rhombohedral InF3(01-12) on trigonal Mg3Nb6O11(0001)
functional: r²SCAN+rVV10
work of separation per unit area: 2.13 J/m2
minimum interfacial distance: 1.93 Å

Fe2B2O5 (P-1, #2)
functional: revPBE
cell length a: 3.184 Å
lattice constant b: 6.603 Å
cell parameter along the c axis: 9.028 Å
lattice angle α: 103.40 deg
β angle: 88.91 deg
unit-cell parameter γ: 93.88 deg
observed: a = 3.231, b = 6.157, c = 9.355 Å (single crystal, single-crystal diffraction, on the paper's own axes)